{"compound": "ScTaO4", "space_group": "I-4m2, no. 119", "system": "-1.5% uniaxial strain along [001]", "method": "OFR2", "volume per atom [Å3/atom]": 13}
{"compound": "MgAgGa", "space_group": "P-62m, no. 189", "method": "DFT-r2SCAN", "volume per atom [Å3/atom]": 18}
{"compound": "face-centered cubic Pd", "system": "no spin", "method": "DFT-r2SCAN", "volume per atom [Å3/atom]": 15, "lab value": "Pd (Fm-3m): volume = 14.71 Å³/atom (diffraction)"}
{"compound": "YZrAsS5", "space_group": "P21/c, no. 14", "method": "r2SCAN+rVV10", "volume per atom [Å3/atom]": 21}
{"compound": "Cd2GeSe4", "space_group": "I-4, no. 82", "method": "DFT-PBEsol", "volume per atom [Å3/atom]": 26}
{"compound": "Ti4MoN6", "space_group": "C2/m, no. 12", "method": "DFT-r2SCAN", "volume per atom [Å3/atom]": 10}
{"compound": "ordered Rb0.5Li3.5SiO4", "space_group": "C2/m, no. 12", "method": "DFT-r2SCAN", "volume per atom [Å3/atom]": 11}
{"compound": "FeOF", "space_group": "P-6m2, no. 187", "method": "r2SCAN+U", "volume per atom [Å3/atom]": 12}
{"compound": "Ca3NbN3", "space_group": "Cmcm, no. 63", "method": "PET-OMat-S (machine-learned potential)", "volume per atom [Å3/atom]": 17}
{"compound": "Cs2TeS2", "space_group": "Cmc21", "method": "r2SCAN+rVV10", "volume per atom [Å3/atom]": 36}
{"compound": "Ag2HgSiSSe3", "space_group": "Cm", "method": "BEEF-vdW", "volume per atom [Å3/atom]": 26}
{"compound": "K2UF6", "space_group": "P-62m", "method": "DFT-r2SCAN", "volume per atom [Å3/atom]": 15, "lab value": "volume = 15.49 Å³/atom (diffraction)"}
{"compound": "Sc4Ru2Zn", "space_group": "R-3m, no. 166", "method": "DFT-r2SCAN", "volume per atom [Å3/atom]": 19}
{"compound": "BaCe2O4", "space_group": "Pnma", "method": "r2SCAN+U", "volume per atom [Å3/atom]": 17}
{"compound": "RbSrSbS4", "space_group": "P21/m", "method": "r2SCAN+rVV10", "volume per atom [Å3/atom]": 30}
{"compound": "Rh2PdSn", "space_group": "Fm-3m", "method": "DFT-r2SCAN", "volume per atom [Å3/atom]": 15}
{"compound": "Ga2Si2O7", "space_group": "C2/m, no. 12", "method": "DFT-r2SCAN", "volume per atom [Å3/atom]": 10}
{"compound": "Sn2H3Br", "space_group": "Cmcm", "method": "rVV10", "volume per atom [Å3/atom]": 19}
{"compound": "Sr2FeO2F2", "space_group": "I4/mmm, no. 139", "system": "-1.2% uniaxial strain along [110]", "method": "DFT-PBEsol", "volume per atom [Å3/atom]": 14}
{"compound": "Cd6BeS3Te4", "space_group": "R3m, no. 160", "system": "at 8 GPa", "method": "DFT-r2SCAN", "volume per atom [Å3/atom]": 26}
{"compound": "Pb5Ge2Sn3", "space_group": "Imm2", "system": "+2% biaxial strain in the (010) plane", "method": "PET-MAD-S 1.6 (machine-learned potential)", "volume per atom [Å3/atom]": 37}
{"compound": "Ti5Co2", "space_group": "C2/c, no. 15", "method": "DFT-r2SCAN", "volume per atom [Å3/atom]": 15}
{"compound": "InGa3BP5", "space_group": "R3m", "system": "-2.25% biaxial strain in the (11-20) plane", "method": "GFN1-xTB (tight binding)", "volume per atom [Å3/atom]": 20}
{"compound": "SnSbO4", "space_group": "I-4m2, no. 119", "method": "MACE-MPA-0 (machine-learned potential)", "volume per atom [Å3/atom]": 15}